First-principles data

Compound & Symmetry & System & experiment & Functional & Remark & Result \\
\hline
MnInAlS$_{4}$ & No. 82 & - & - & GW (G0W0@r2SCAN) & - & calculated min. direct gap 3.54 eV; calculated E$_{g}$^SOC 3.53 eV; QP weight at the VBM 0.75; Z$_{CBM}$ 0.79 \\
Bi3Te4O10Cl5 & C2/m & - & - & HSE06 & - & calculated min. direct gap 3.66 eV; calculated E$_{g}$^SOC 3.31 eV; calculated lowest direct bandgap including spin-orbit interaction 3.46 eV \\
CdAs$_{2}$ & No. 98 & - & band gap 1.0 eV (298 K) & HSE06 & - & calculated min. direct gap 1.50 eV; calculated E$_{g}$^SOC 0.93 eV \\
Rb$_{2}$AgEuF$_{6}$ & No. 2 & - & - & r2SCAN & - & calculated min. direct gap 0.26 eV \\
ordered K$_{1.5}$Li$_{0.5}$BeH$_{4}$ & No. 164 & - & - & HSE06 & - & calculated min. direct gap 6.24 eV; calculated E$_{g}$^SOC 5.74 eV \\
γ-CuBr & - & - & band gap 2.91 eV (zinc blende, 300 K) & r2SCAN+D4 & - & calculated min. direct gap 0.93 eV \\
Pr$_{3}$Si$_{2}$S$_{8}$I & No. 15 & - & - & r2SCAN & 4f levels left out & calculated min. direct gap 3.01 eV; calculated E$_{g}$^SOC 2.90 eV; calculated lowest direct bandgap including spin-orbit interaction 2.93 eV \\
BaAgSeF & P4/nmm & - & - & GW (G0W0@r2SCAN) & - & calculated min. direct gap 2.60 eV; QP weight at the VBM 0.78; Z$_{CBM}$ 0.81; calculated E$_{g}$^SOC 2.51 eV; calculated lowest direct bandgap including spin-orbit interaction 2.51 eV \\
Tl$_{2}$SnS$_{3}$ & No. 12 & on the r2SCAN+rVV10 structure & band gap 1.44 eV (monoclinic) & DD-r2SCANH with spin-orbit coupling & - & calculated min. direct gap 1.72 eV \\
RbAuI2Br2 & P21/c & - & - & HSE06 & - & calculated min. direct gap 1.70 eV; calculated E$_{g}$^SOC 1.50 eV; calculated lowest direct bandgap including spin-orbit interaction 1.57 eV \\
β-UO$_{3}$ & No. 4 & - & band gap 2.17 eV (experimental value quoted from Idriss) & rVV10 & - & calculated min. direct gap 1.41 eV \\
scheelite-type CaMoO$_{4}$ & - & - & band gap 4.5 eV (tetragonal scheelite, single crystal, optical absorption) & BEEF-vdW & - & calculated min. direct gap 3.41 eV \\
Rb$_{5}$LaO$_{4}$ & No. 59 & - & - & HSE06 & - & calculated min. direct gap 2.80 eV; calculated E$_{g}$^SOC 2.79 eV \\
Cu2MgSe2 & R-3m & - & - & HSE06 & - & calculated min. direct gap 1.39 eV; calculated E$_{g}$^SOC 1.30 eV \\
TlHIF$_{7}$ & No. 2 & - & - & HSE06 & - & calculated min. direct gap 5.81 eV; calculated E$_{g}$^SOC 5.42 eV; calculated lowest direct bandgap including spin-orbit interaction 5.45 eV \\
Rb2ZnTe2 & Ibam & - & - & HSE06 & - & calculated min. direct gap 3.01 eV; calculated E$_{g}$^SOC 2.76 eV; calculated lowest direct bandgap including spin-orbit interaction 2.76 eV \\
AlSn$_{4}$Se$_{6}$ & No. 1 & - & - & HSE06 & - & calculated min. direct gap 0.97 eV; calculated E$_{g}$^SOC 0.74 eV; calculated lowest direct bandgap including spin-orbit interaction 0.89 eV \\
ordered AuIn$_{0.5}$Al$_{0.5}$Se$_{2}$ & No. 82 & - & - & HSE06 & - & calculated min. direct gap 0.50 eV; calculated E$_{g}$^SOC 0.43 eV; calculated lowest direct bandgap including spin-orbit interaction 0.43 eV \\
As$_{4}$Br$_{4}$Cd$_{5}$Hg$_{3}$ & Pmm2 & - & - & HSE06 & - & calculated min. direct gap 1.91 eV \\
Sr2Co3O8 & P-1 & - & - & r2SCAN+U & - & calculated min. direct gap 1.58 eV \\
Br2 Ce1 Se2 & P-1 & - & - & HSE06 & - & calculated min. direct gap 1.51 eV; calculated E$_{g}$^SOC 1.39 eV \\
K$_{2}$NaMoO$_{4}$ & No. 82 & - & - & HSE06 & - & calculated min. direct gap 2.27 eV \\
C$_{14}$H$_{13}$NO$_{5}$ & No. 2 & - & - & HSE06 & - & calculated min. direct gap 3.67 eV; calculated E$_{g}$^SOC 3.65 eV \\
RuSi$_{2}$ & No. 64 & - & - & r2SCAN & - & calculated min. direct gap 0.78 eV \\